First-principles data

formula & symmetry & lab value & functional & bulk modulus [GPa] \\
\hline
rhombohedral Ta3VSe8 & R-3m, no. 166 & - & r2SCAN+rVV10 & 37 \\
orthorhombic NiUS3 & Pnma, no. 62 & - & DFT-r2SCAN & 79 \\
hexagonal Zr4InAlN2 & P-6m2, no. 187 & - & DFT-r2SCAN & 147 \\
trigonal Li2HfN2 & P-3m1, no. 164 & - & DFT-r2SCAN & 146 \\
monoclinic IrPd3Ge2Si2 & Pm, no. 6 & - & PET-OMAD-S (machine-learned potential) & 160 \\
monoclinic Gd4Te7 & P2, no. 3 & - & r2SCAN+rVV10 & 58 \\
cubic Ba2LaPdO6 & Fm-3m, no. 225 & - & DFT-r2SCAN & 128 \\
IrIn3 & Pnma & - & DFT-r2SCAN & 107 \\
Hf2O3 & C2/m & - & SevenNet-0 (machine-learned potential) & 129 \\
tetragonal LaRh2SnP & P4/nmm, no. 129 & - & DFT-r2SCAN & 128 \\
Nb4Se3S5 & P3m1 & - & rVV10 & 44 \\
NbAg2 & Immm & - & DFT-r2SCAN & 146 \\
Sc6SbAs5 & C2/m & - & DFT-r2SCAN & 87 \\
Mo3Tc4RuAl2 & P4/mmm & - & DFT-PBEsol & 258 \\
Ca3Ag2AuIn3 & P-62m & - & DFT-r2SCAN & 54 \\
orthorhombic TbVB4 & Pbam, no. 55 & - & DFT-r2SCAN & 216 \\
tetragonal Mg2B25 & P-4n2, no. 118 & - & DFT-r2SCAN & 204 \\
orthorhombic MgSO4 & Pnma, no. 62 & MgSO4 (Cmcm): bulk modulus = 64.11 GPa (neutron powder diffraction to 6.4 GPa at room temperature) & DFT-r2SCAN & 77 \\
orthorhombic Sr2MgZn3 & Imm2, no. 44 & - & DFT-r2SCAN & 34 \\
triclinic C28H20Cl6FeN4 & P-1, no. 2 & - & r2SCAN+rVV10 & 13 \\
hexagonal LaYGa6 & P-6m2, no. 187 & - & DFT-r2SCAN & 73 \\
Cd8Zn23CrTe32 & P-42m & - & r2SCAN+rVV10 & 49 \\
monoclinic Ba2P7I & P21/m, no. 11 & - & r2SCAN+rVV10 & 33 \\
trigonal YTiTaO6 & P-31c, no. 163 & - & DFT-r2SCAN & 169 \\
orthorhombic VAg & Pmma, no. 51 & - & DFT-PBEsol & 162 \\
cubic Y3AlN & Pm-3m, no. 221 & - & PET-OMAD-S (machine-learned potential) & 88 \\
rhombohedral Zr2Co3Si & R-3m, no. 166 & - & DFT-r2SCAN & 196 \\
monoclinic C6H16Cu2F4N2O6P2 & P21/c, no. 14 & - & r2SCAN+rVV10 & 31 \\
orthorhombic AuCrGeSe3 & Cmcm, no. 63 & - & DFT-r2SCAN & 57 \\
tetragonal SrMg2V2O8 & I41cd, no. 110 & - & DFT-r2SCAN & 91 \\
monoclinic Ba2Zn(PO4)2 & P21/c, no. 14 & - & DFT-r2SCAN & 69 \\
tetragonal NbCrPt6 & P4/mmm, no. 123 & - & DFT-r2SCAN & 248 \\